Q: What does r2SCAN meta-GGA give for Zr5Ir3S (space group P63/mcm)?
A: The heat of formation is -1.04 eV/atom.

Q: What does VASP (PBE+U) give for Ba–S in Al15Ga21N36?
A: The defect level above the VBM is 1.283 eV, the hole capture barrier is 0.253 eV, the log₁₀ C_p is -9.78 cm³/s and the photoluminescence (PL) transition energy is 2.28 eV.

Q: What does VASP (PBE+U) give for an impurity atom of magnesium in the Al18Ga18N36 lattice?
A: The defect level above the VBM is 0.5171 eV, the log₁₀ C_p is -4.84 cm³/s, the temperature of the DLTS peak is 211 K and the photoluminescence (PL) transition energy is 3.29 eV.

As measured, ZrH2 (I4/mmm) has a volume of 9.13 Å³/atom (diffraction).
Task: estimate the DFT (PBEsol) result for ε-ZrH2.
Answer: atomic volume 8.9 A^3/atom

Task: estimate the r2SCAN meta-GGA result for orthorhombic YbHfO3 (space group Pnma).
Answer: total magnetic moment per atom 0.00 μ_B/atom

Task: estimate the DFT (PBE) result for rhombohedral Ba4Pt5Si3 (space group R3).
Answer: minimum plasma frequency over all directions 2.26 eV, largest principal value of the plasma frequency tensor 2.40 eV, RMS Fermi velocity v_F,rms 3.14 10⁵ m/s, bulk resistivity times mean free path, ρ_0λ 30.5 10⁻¹⁶ Ω m², ρλ along the best axis 29.7 10⁻¹⁶ Ω m² and highest ρλ among the transport axes 31.0 10⁻¹⁶ Ω m²

Q: What does r2SCAN+rVV10 give for triclinic Sr3Co2O5(OH)2·2H2O (space group P1)?
A: The density is 4.17 g/cm³, the ΔE vs. competing phases is 88 meV per atom and the E_coh is 4.54 eV/atom.

As measured, AlAs (F-43m) has a shear modulus of 44 GPa and a Young's modulus of 116 GPa.
Q: What does PET-OMAD-S (machine-learned potential) give for wurtzite AlAs (space group P63mc)?
A: The polycrystalline shear modulus in the Voigt-Reuss-Hill approximation is 35.32 GPa, the aggregate Young's modulus Y (VRH) is 90.76 GPa, the single-crystal elastic constant C11 is 121.8 GPa, the single-crystal elastic constant C12 is 52.88 GPa, the single-crystal elastic constant C13 is 35.53 GPa and the single-crystal elastic constant C33 is 141.2 GPa.

Q: What does r2SCAN meta-GGA give for tetragonal SrRhAsH (space group P4/nmm)?
A: The calculated electronic band gap is 0.00 eV.

Experimentally, CuS (covellite, P63/mmc) has a density of 4.64 g/cm³ (294.35 K, natural mineral).
Task: estimate the r2SCAN meta-GGA result for CuS (space group P-6m2).
Answer: density 4.71 g/cm³, ΔE vs. competing phases 12 meV per atom and Fermi-level density of states 0.28 per eV per atom

Q: What does PET-OMAD-S (machine-learned potential) give for the (110) facet of cubic AlN (space group F-43m) (18.6 Å film)?
A: The surface energy γ is 2.34 J/m².

Q: What does r2SCAN+rVV10 give for orthorhombic Li2AuP (space group Cmcm)?
A: The density is 6.12 g/cm³, the ΔE vs. competing phases is 10 meV per atom, the E_coh is 3.26 eV/atom and the Fermi-level density of states is 0.02 per eV per atom.

Task: estimate the r2SCAN+U result for Ag2NiFeF7 (space group Imma).
Answer: density 5.29 g/cm³ and ΔE vs. competing phases 1 meV per atom

Q: What does r2SCAN meta-GGA give for CrB-type ZrCu?
A: The heat of formation is -0.13 eV/atom.

Task: estimate the VASP (PBE+U) result for the Ca-O defect in Al9Ga27N36.
Answer: defect level above the VBM 0.4069 eV, log₁₀ C_p -6.75 cm³/s and C_n,rad 1.80 10⁻¹³ cm³/s

Q: What does r2SCAN meta-GGA give for tetragonal KMnSe2 (space group I-4m2)?
A: The density is 3.92 g/cm³, the ΔE vs. competing phases is 115 meV per atom, the E_coh is 3.26 eV/atom and the Fermi-level density of states is 0.40 per eV per atom.